First-principles data

formula  space group  case  theory  remark  result  measured
TiNBr  R-3m  -  LDA  -  isotropic shear modulus μ (Hill approximation) 26.39 GPa; polycrystalline Young's modulus (Hill) 68.89 GPa; stiffness matrix element C11 187.4 GPa; stiffness matrix element C12 78.45 GPa; stiffness matrix element C13 19.15 GPa  -
monoclinic BiMnO$_3$  C2/c, No. 15  -  r2SCAN+U  -  largest atomic magnetic moment 3.42 μ_B; magnetization 0.75 T; energy change from FM to the most stable non-FM ordering 29 meV per magnetic atom  saturation moment per atom = 0.72 μB (monoclinic distorted perovskite, ceramic, 5 K, magnetometry); BiMnO3 (monoclinic perovskite, C2): ordered moment = 3.2 μB (for Mn, 20 K, neutron powder diffraction)
monoclinic Ga2S3  Cc  interstitial H, in the growth that favours it most  r2SCAN with HSE06 band edges  -  E$_{form}$ at the VBM (q = +1) -0.38 eV; E$_{form}$ at the VBM (q = -1) 3.69 eV  -
triclinic SrSi$_7$P$_{10}$  P1, No. 1  $\mathrm{C_{P}}$, on the 1a site, fractional coordinates 0.35, 0.43, 0.25  HSE06  further charges may be stable  (0/-1) thermodynamic transition level above the valence band edge 0.21 eV; (0/-1) thermodynamic transition level below the conduction band edge 1.15 eV  -
YNi2CuZn2  Cmmm  -  PBEsol  -  mean atomic volume 14 A^3/atom  -
RbUSbO6  Imma  -  r2SCAN  -  a-axis hole mass m$_h$,a 1.2 m_e; hole effective mass along b 1.5 m_e; hole effective mass along [001] 2.0 m_e  -
hexagonal YCuO$_2$(11$\bar{2}$0) grown on trigonal Te(10$\bar{1}$0)  -  -  r2SCAN+rVV10 with HSE06 band edges  -  E$_v$(film) - E$_v$(substrate) -0.70 eV; E$_c$(film) - E$_c$(substrate) 2.81 eV  -
monoclinic Na$_2$ZrO$_3$  C2/c, No. 15  -  HSE06+BSE  -  E$_b$ (lowest direct exciton) 0.996 eV; energy of the first bright exciton 4.354 eV; index of refraction at 589 nm (excitons included) 1.815  refractive index = 1.72 (at 589 nm, least principal value)
tetragonal BeH$_2$  I$\bar{4}$2d, No. 122  -3.6% uniaxial deformation along [100]  optB86b-vdW  -  ΔE vs. the undeformed cell 2.188 meV per atom; uniaxial stress (+ tensile, − compressive) -2.140 GPa  -
cubic HfRhCuSn  F$\bar{4}$3m, No. 216  -  r2SCAN  -  orbital-resolved DOS at E$_F$ for Hf 5d (eV⁻¹ per Hf atom) 0.42; orbital-resolved DOS at E$_F$ for Rh 4d (eV⁻¹ per Rh atom) 0.27; orbital-resolved DOS at E$_F$ for Cu 3d (eV⁻¹ per Cu atom) 0.079; orbital-resolved DOS at E$_F$ for Sn 5s (eV⁻¹ per Sn atom) 0.007; orbital-resolved DOS at E$_F$ for Sn 5p (eV⁻¹ per Sn atom) 0.10  -
tetragonal CaZn$_2$Al$_2$  P4/nmm, No. 129  -  r2SCAN  -  ρλ figure of merit along the worst transport axis 13.5 ×10⁻¹⁶ Ω m²  -
rhombohedral Pt$_4$B  R$\bar{3}$m, No. 166  neutral $\mathrm{Vac_{B}}$, under boron-rich conditions  r2SCAN  -  formation enthalpy 1.1 eV  -